CdI2-type Br2Fe, spins parallel
functional: v2-sregTM
net magnetic moment: 1.33 μB per atom
observed: Br2Fe (P-3m1): saturation moment per atom = 1.416 μB (in a saturating field, 4.2 K, magnetization above the metamagnetic transition at 3.15 T)